Values from experiment

formula, source, unit-cell volume [Å³]
"DyGeAu (P63mc, Z = 2, single crystal, 295 K, single-crystal X-ray diffraction)", measured, 122.6
"Mo2N (tetragonal, I41/amd, Z = 4)", measured, 141.3
"La5Sn3Br (P63/mcm, 18 atoms per cell)", measured, 557.5
"BaZn2P2 (I4/mmm, 10 atoms per cell, diffraction)", measured, 213.7
"C20H14N6PdS4 (P-1, Z = 1, 293 K, diffraction)", measured, 551
"OsSe2 (pyrite type, Pa-3, 12 atoms per cell)", measured, 210.1
"Tl2Cd2S3O12 (P213, 76 atoms per cell, diffraction)", measured, 1117
"BaMnO3 (P63/mmc, Z = 2, 295 K, powder X-ray diffraction)", measured, 135.5
"Mg2Ge (CaF2 type, Fm-3m, 12 atoms per cell, powder X-ray diffraction)", measured, 257.7
"Tm3Fe5O12 (garnet, Ia-3d, 160 atoms per cell, X-ray diffraction)", measured, 1854
"K2ZnH12S2O14 (P21/c, 62 atoms per cell, diffraction)", measured, 658.3
"NaClO3 (P213, 20 atoms per cell, diffraction)", measured, 282.3
"NaFeTe2O6 (Pbca, 80 atoms per cell, 293 K, diffraction)", measured, 1103
"MgAl2O4 (Fd-3m, Z = 8, polycrystal, powder X-ray diffraction)", measured, 525.1
"Pr4NiMg (F-43m, Z = 16, X-ray diffraction)", measured, 2766
"PNF2 (Pnma, Z = 12, 193 K, diffraction)", measured, 727.2
"MgAl2O4 (spinel, Fd-3m, 56 atoms per cell)", measured, 528.5
"Sr2TiO4 (K2MgF4 type, I4/mmm, Z = 2)", measured, 190.1
"Sm2SeO2 (P-3m1, Z = 1, diffraction)", measured, 91.8
"ZnGa2Te4 (defect chalcopyrite, I-4, Z = 2, 298 K, structure uncertain)", measured, 418.4
"Ca3Al2H12O12 (Ia-3d, Z = 8, diffraction)", measured, 1986
"H4PbC3ClO2 (P21/c, Z = 4, 296 K, diffraction)", measured, 503.5
"GaP (zincblende, F-43m, 8 atoms per cell, 298 K)", measured, 162
"BiAsO4 (tetragonal, I41/a, 24 atoms per cell)", measured, 301.9
"C10H7N (P-1, 36 atoms per cell, 173 K, diffraction)", measured, 377.8
"MnS (NaCl type, Fm-3m, 8 atoms per cell)", measured, 142.5
"SiO2 (Pnnm, Z = 36, 300 K, diffraction)", measured, 1953
"GdClH (ZrBr type, R-3m, hexagonal axes, Z = 6)", measured, 348.3
"Ba2YFe3O8 (P4/mmm, Z = 1, 295 K, neutron powder diffraction)", measured, 181.4
"Pt3Si (U3Si type, I4/mcm, 16 atoms per cell)", measured, 234.3
"NdSBr (P21/c, Z = 4, diffraction)", measured, 333.7
"ErSi2 (AlB2 type, P6/mmm, 3 atoms per cell)", measured, 51.11